Calculated properties

Within r2SCAN meta-GGA, fcc YH2 is found to have a resistivity at 300 K of 16.0 μΩ cm.
Within r2SCAN+rVV10, F-43m ZnS(110) on I-42d AgAlTe2(101) is found to have a work of separation of 0.281 J/m², a shortest distance across of 2.32 Å and an interface dipole of 0.0768 eV.
Within r2SCAN meta-GGA, RhCuZn2 in Fm-3m, no. 225 is found to have an interband ε2 (3 eV) of 8.1 and an interband ε2 (5 eV) of 8.1.
Ca2Au4AlSi3 in P-4m2, no. 115 was studied in r2SCAN meta-GGA, where its states at the Fermi level per eV per atom of its element (Ca 3d) equals 0.32, its states at the Fermi level per eV per atom of its element (Au 5d) equals 0.11, its states at the Fermi level per eV per atom of its element (Al 3p) equals 0.35 and its states at the Fermi level per eV per atom of its element (Si 3p) equals 0.45.
the LaIr3Ge2 (10-11) surface in P6/mmm, no. 191 was studied in r2SCAN meta-GGA, where its surface energy equals 1.44 J/m2.
Tl2CeAg2S4 in C2/m was studied in HSE06 hybrid DFT, where its calculated band gap equals 1.63 eV.
K2Sc2Sb2O in I4/mmm, no. 139 was studied in r2SCAN+rVV10, where its electrons per atom (filled shells, K 3p) equals 6.0, its band centre from the Fermi level (filled shells, K 3p) equals -14.54 eV, its electrons per atom (filled shells, Sc 3d) equals 1.6, its band centre from the Fermi level (filled shells, Sc 3d) equals -2.58 eV, its electrons per atom (filled shells, Sb 5s) equals 1.7 and its band centre from the Fermi level (filled shells, Sb 5s) equals -8.65 eV.
Within HSE06 hybrid DFT, a neutral lutetium vacancy defect in alpha-KLuW2O8 (48-atom simulation cell) (remark: doubtful) is found to have a calculated widest gap near the Fermi level of 2.348 eV.
CePt in Cmcm, no. 63 was studied in LAK, where its lattice constant a equals 3.991 Å, its lattice constant b equals 11.493 Å and its lattice constant c equals 4.544 Å. When it is measured, a = 3.884, b = 10.845, c = 4.516 Å (diffraction, on the paper's own axes).
Within r2SCAN+U and HSE06, Cu2Mn3O8 in C2/m, no. 12 is found to have a strongest infrared line of 496 cm-1, a strongest infrared line's intensity of 2265 km/mol, a total infrared intensity of 11035 km/mol and a highest polar longitudinal frequency of 717 cm-1.
BaInGa3 in I-4m2, no. 119 ((001) plane strained biaxially by +1%) was studied in r2SCAN meta-GGA, where its lowest optical phonon at the zone centre (negative if imaginary) equals 51.08 cm⁻¹.
HfZrTi2S8 in P3m1, no. 156 was studied in MACE-MPA-0+D3(BJ) (machine-learned potential), where its volume equals 20.4 Å³/atom.